First-principles data

Ba4SrPt in Cmcm | DFT (r2SCAN) (remark: elastically unstable) | volumetric mass density 4.20 g cm⁻³
brizziite (NaSbO3) | DFT (r2SCAN) | volumetric mass density 4.94 g cm⁻³ | energy relative to competing phases -86 meV per atom | cohesive energy 4.22 eV per atom; vs experimental value: density = 4.95 g/cm³ (brizziite, calculated from X-ray cell)
spiroffite-type Co2Te3O8 | r²SCAN+U | volumetric mass density 5.46 g cm⁻³ | energy relative to competing phases -25 meV per atom
LiCd2AuS4 in Cmmm | DFT (r2SCAN) | volumetric mass density 5.81 g cm⁻³ | energy relative to competing phases 115 meV per atom | cohesive energy 2.97 eV per atom
Ni15ZnGe4 in P4/mmm | DFT (r2SCAN) | volumetric mass density 9.30 g cm⁻³ | energy relative to competing phases 5 meV per atom | cohesive energy 4.56 eV per atom | D(EF) 0.54 per eV per atom
FeAlSb in Ima2 | r²SCAN+rVV10 | volumetric mass density 6.91 g cm⁻³ | energy relative to competing phases 150 meV per atom | cohesive energy 3.86 eV per atom | D(EF) 0.10 per eV per atom
PbZnTe2 in Amm2 | r²SCAN+rVV10 | volumetric mass density 7.371 g cm⁻³ | average nearest-neighbor distance 2.840 angstrom | lattice parameter a 4.030 angstrom | lattice constant b 4.042 angstrom | c-axis lattice parameter 14.60 angstrom | mean distance between the zinc site and the 5 closest atoms 2.864 angstrom
rock salt GeS in Fm-3m | r²SCAN+D4 | volumetric mass density 4.49 g cm⁻³ | D(EF) 0.003 per eV per atom; vs experimental value: GeS (amorphous): density = 3.31 g/cm³ (freshly precipitated powder)
Sr2Ru3O8 in C2/m | DFT (r2SCAN) | volumetric mass density 5.60 g cm⁻³ | energy relative to competing phases 39 meV per atom | cohesive energy 5.29 eV per atom
a-Al-Si-Ti-La-O (cation ratio Al:Si:Ti:La = 58:25:11:6) | r²SCAN+rVV10 (remark: a learned potential made the glass) | specific mass 3.27 g cm⁻³
amorphous Fe77B14P9 | DFT (r2SCAN) (remark: a learned potential made the glass) | specific mass 7.15 g cm⁻³
Sr3Ta5O15 in P4/mbm | DFT (r2SCAN) | volumetric mass density 7.63 g cm⁻³
Y3V4O12 in P21 | DFT (r2SCAN) | volumetric mass density 5.14 g cm⁻³ | energy relative to competing phases 74 meV per atom | cohesive energy 6.57 eV per atom
BiZr31O64 in Amm2 | DFT (r2SCAN) | volumetric mass density 6.17 g cm⁻³ | energy relative to competing phases 34 meV per atom | cohesive energy 7.38 eV per atom
Fe6AlGa in Pmmn, (2,2) superlattice | DFT (PBEsol) | volumetric mass density 7.894 g cm⁻³ | average nearest-neighbor distance 2.448 angstrom | lattice parameter a 4.005 angstrom | lattice constant b 5.660 angstrom | c-axis lattice parameter 8.014 angstrom | average nearest-neighbor distance around Ga (CN = 8) 2.452 angstrom
CsIn2 in Pm-3m | DFT (r2SCAN) | volumetric mass density 4.43 g cm⁻³ | energy relative to competing phases 55 meV per atom | cohesive energy 2.07 eV per atom | D(EF) 0.33 per eV per atom
Cu3Au-type HfIr3 | DFT (r2SCAN) | volumetric mass density 20.47 g cm⁻³ | average nearest-neighbor distance 2.787 angstrom | lattice parameter a 3.942 angstrom | mean distance between the hafnium site and the 12 closest atoms 2.787 angstrom; vs experimental value: a = 3.935 Å (diffraction)
ZrNb3Mn8 in P-4m2 | DFT (r2SCAN) | volumetric mass density 7.43 g cm⁻³ | energy relative to competing phases 29 meV per atom | cohesive energy 4.28 eV per atom | D(EF) 0.78 per eV per atom
La2AlO4 in P21/c | DFT (r2SCAN) | volumetric mass density 5.96 g cm⁻³ | energy relative to competing phases 200 meV per atom | cohesive energy 6.56 eV per atom
PbBO3 in R-3c | DFT (r2SCAN) | volumetric mass density 6.89 g cm⁻³ | energy relative to competing phases 101 meV per atom | cohesive energy 5.28 eV per atom | D(EF) 0.49 per eV per atom
Mg3P2 in Ia-3, without spin polarization | r²SCAN+rVV10 | volumetric mass density 2.08 g cm⁻³ | cohesive energy 3.32 eV per atom; vs experimental value: Mg3P2 (Ia-3): density = 2.055 g/cm³
iron-boron-phosphorus metallic glass (67 at.% Fe, 14 at.% B and 19 at.% P) | DFT (r2SCAN) (remark: a learned potential made the glass) | gravimetric density 6.871 g cm⁻³ | ⟨CN⟩ 11.64 | average bond length 2.472 angstrom | per-atom formation energy -0.105 eV per atom
VReS4 in Pbcm | r²SCAN+rVV10 | volumetric mass density 5.84 g cm⁻³ | energy relative to competing phases -55 meV per atom | cohesive energy 5.13 eV per atom
Cu2RuS3 in Pmmn | r²SCAN+rVV10 | volumetric mass density 5.10 g cm⁻³ | energy relative to competing phases 313 meV per atom | cohesive energy 4.20 eV per atom | D(EF) 0.52 per eV per atom
Ni3PdSb3 in Cmcm | r²SCAN+rVV10 | volumetric mass density 9.32 g cm⁻³ | energy relative to competing phases 64 meV per atom | cohesive energy 4.17 eV per atom | D(EF) 0.50 per eV per atom
Ca2Au2AsP in P3m1 | DFT (PBEsol) | volumetric mass density 7.639 g cm⁻³ | average nearest-neighbor distance 2.704 angstrom | lattice parameter a 4.312 angstrom | c-axis lattice parameter 7.830 angstrom | mean distance between the phosphorus site and the 3 closest atoms 2.490 angstrom
amorphous In79Sn13Ga8 oxide | r²SCAN+rVV10 (remark: a learned potential made the glass) | gravimetric density 6.775 g cm⁻³ | modulus of elasticity 114.063 GPa | average cation coordination number 5.679 | average bond length 2.139 angstrom | per-atom formation energy -1.800 eV per atom
Ba9Sn5Br16 in P3m1 | DFT (r2SCAN) | volumetric mass density 4.67 g cm⁻³ | energy relative to competing phases 28 meV per atom | cohesive energy 3.94 eV per atom | D(EF) 0.09 per eV per atom
Mo3N2 in R-3m | DFT (r2SCAN) | volumetric mass density 9.36 g cm⁻³ | energy relative to competing phases 15 meV per atom | cohesive energy 5.71 eV per atom | D(EF) 0.51 per eV per atom
Y3ScSi3 in Cmcm | DFT (r2SCAN) | volumetric mass density 4.22 g cm⁻³ | energy relative to competing phases 33 meV per atom | cohesive energy 5.16 eV per atom | D(EF) 0.43 per eV per atom
Sr2Zn2I in R-3m | r²SCAN+rVV10 | volumetric mass density 4.70 g cm⁻³ | cohesive energy 2.54 eV per atom
YMo2N3 in P-62m | DFT (r2SCAN) | volumetric mass density 6.02 g cm⁻³ | energy relative to competing phases 215 meV per atom | cohesive energy 5.80 eV per atom | D(EF) 0.18 per eV per atom